Simulation summary

Crystal  Symmetry  System  lab value  Functional  Remark  Result
NiO8Pu2  C2/m, monoclinic  -  -  HSE06  -  calculated band gap 2.24 eV
TlAuCl2  R-3m  -  -  r2SCAN+rVV10  -  nearest neighbours (Au–Cl) 2.27 Å; nearest neighbours (Tl–Cl) 3.11 Å
Pmmn Ag3Sn(001) on P-421m BaTe3(101)  -  -  -  r2SCAN+rVV10  this method failed a lab check: work of separation  work of separation 0.80 J/m²
C11H8IN3O2  P-1, triclinic  -  -  r2SCAN+rVV10 shifted to the HSE06 gap  -  refractive index at long wavelengths 1.82; electronic permittivity 3.31; refractive index at 589 nm 1.88; birefringence at long wavelengths 0.521; birefringence at 589 nm 0.584; Abbe number 19
CoO6RuSr3  C2/c, monoclinic  -  -  r2SCAN+U  -  shear modulus 58.3 GPa; Young's modulus 149 GPa; Poisson ratio 0.28; density 5.78 g/cm³; hydrostatic bulk modulus 113 GPa; universal anisotropy index 0.25
BaAu2P  I-4m2  -  -  r2SCAN+rVV10  -  formation energy -0.75 eV per atom
WRh2Pt  Ama2  -  -  r²SCAN  -  nearest neighbours (Rh–Pt) 2.70 Å; nearest neighbours (Rh–Rh) 2.70 Å; nearest neighbours (W–Rh) 2.70 Å
GaNdPd  Pnma, orthorhombic  -  -  r²SCAN  -  permittivity at 633 nm (ε1) -5.0; permittivity at 633 nm (ε2) 15
LuBi3O6  R-3  Bi on Lu's site, site 3a at 0 0 0  -  r2SCAN with HSE06 band edges  further charges may be stable  zero phonon line (electron capture at charge +2) 2.02 eV; relaxation energy (electron capture at charge +2) 1.06 eV; mean phonon energy (electron capture at charge +2) 60 meV; lower bound on the Huang Rhys factor (electron capture at charge +2) 17.8
Fe2S3  P21/m, monoclinic  -  -  HSE06  doubtful: it relaxed to a cell whose proportions differ from the given one's by over 8%  volume 15.6 Å³ per atom
Nb6Ti2Zr  C2/m, monoclinic  -  -  r²SCAN  -  lattice constant a 9.968 Å; lattice constant b 4.659 Å; lattice constant c 7.307 Å; density 7.495 g/cm³; mean distance to the nearest neighbour 2.793 Å; β of the conventional cell 103.6 °
BiLa2Rh4Sn3  P-4m2, tetragonal  -  -  r²SCAN  -  plasma frequency 3.58 eV; rms Fermi velocity 4.30 ×10⁵ m/s; resistivity times mean free path 17.2 ×10⁻¹⁶ Ω m²; lowest plasma frequency 2.04 eV; highest plasma frequency 4.14 eV; resistivity times mean free path along best axis 12.9 ×10⁻¹⁶ Ω m²
ordered AlAs0.25P0.75  P3m1, trigonal  -  -  PBEsol  -  lowest optical phonon at the zone centre (negative if imaginary) 65.62 cm⁻¹; mean lattice thermal conductivity at 300 K 41.82 W/(m K); lattice thermal conductivity across the c axis at 300 K 49.59 W/(m K); lattice thermal conductivity along the c axis at 300 K 26.27 W/(m K); mean lattice thermal conductivity at 300 K with a single isotope of each element 41.82 W/(m K)
Co4Ni3Ru  Pmm2, orthorhombic  -  -  AM05  -  magnetic moment 0.88 μB per atom
Sb2SnZn2  I4cm, tetragonal  -  -  r2SCAN+rVV10  -  absorption of a small sphere in water (400 to 700 nm) 9.7 μm²/μm³; absorption of a small sphere in water (700 to 1350 nm) 4.0 μm²/μm³
O5S2Ti2Y2  I4/mmm, tetragonal  T = 300 K  -  r²SCAN  -  frequency below which heat is carried (50%) 83 cm-1; frequency below which heat is carried (90%) 284 cm-1
MgCdSi2As4  I-4  -  -  r²SCAN  -  mean Bader charge (Mg) 1.60 e; mean Bader charge (Cd) 0.57 e; mean Bader charge (Si) 1.36 e; mean Bader charge (As) -1.22 e
Au5Pd6Pt  Cmmm, orthorhombic  -  -  r²SCAN  -  states at Fermi level with spin-orbit coupling 0.87 per eV per atom
Au3Ba2Cu  Fmmm, orthorhombic  -  -  r²SCAN  -  permittivity at 633 nm (ε1) -2.9; permittivity at 633 nm (ε2) 14
Ga2Ge2O7  C2/m, monoclinic  p-type transport  -  HSE06 + spin-orbit coupling  -  Seebeck coefficient at 900 K (doping 1e+18 per cm³) 854 μV/K; Seebeck coefficient at 900 K (doping 1e+19 per cm³) 656 μV/K; Seebeck coefficient at 900 K (doping 1e+20 per cm³) 458 μV/K; Seebeck coefficient at 900 K (doping 1e+21 per cm³) 262 μV/K
Hf5N8Y3  R-3m, rhombohedral  -  -  r²SCAN  -  magnetic moment 0.00 μB per atom
Br5FeH2  P21/m, monoclinic  -  -  r2SCAN+U+rVV10  -  nearest neighbours (H–Br) 1.43 Å; nearest neighbours (Fe–Br) 2.29 Å
Mg3P2Rh5  P4/mbm, tetragonal  -  -  r²SCAN  -  width of hyperbolic range 0.00 eV; mean interband ε2 from 800 to 2500 nm 32
C7H12Li2O11S  P-1, triclinic  -  -  r2SCAN+rVV10  -  hydrostatic bulk modulus 25.9 GPa
Lu2O3  Ia-3  -  highest zone-centre phonon 612 cm⁻¹ (Raman)  r²SCAN  without LO-TO splitting  highest zone-center phonon 615 cm⁻¹
PtSbTe  Pmn21, orthorhombic  -  -  r2SCAN+rVV10  -  permittivity at 633 nm (ε1) 10; permittivity at 633 nm (ε2) 17
CuGaRuSc  F-43m, cubic  -  -  r²SCAN  -  interband ε2 (0.5 eV) 43; interband ε2 (0.75 eV) 55; interband ε2 (1 eV) 30; interband ε2 (1.25 eV) 12; interband ε2 (1.5 eV) 12; interband ε2 (2 eV) 12
NbRh2  Pnma  -  -  r²SCAN  -  wavelength (dip in reflectance) 610 nm; reflectance (dip in reflectance) 58 %
Ge2Ho2O7 pyrogermanate  -  -  -  r2SCAN shifted to the HSE06 gap  -  refractive index at 589 nm (across c) 1.85; refractive index at 589 nm (along c) 1.83
K2BaO2  P-3m1  (0001) surface  -  r2SCAN+rVV10  -  surface semilocal ionisation energy 1.49 eV; surface semilocal electron affinity -1.26 eV
B2Fe2Pd  P4/mbm, tetragonal  -  -  SevenNet-0 (machine-learned potential)  doubtful: it relaxed to a cell whose proportions differ from the given one's by over 8%  shear modulus (Hill average) 43.69 GPa; Young's modulus (Hill average) 121.9 GPa; elastic constant C11 263.8 GPa; elastic constant C12 214.6 GPa; elastic constant C13 168.4 GPa; elastic constant C33 189.0 GPa
monazite-type CaO4S(011)  -  -  -  r²SCAN  -  surface ionization energy 7.54 eV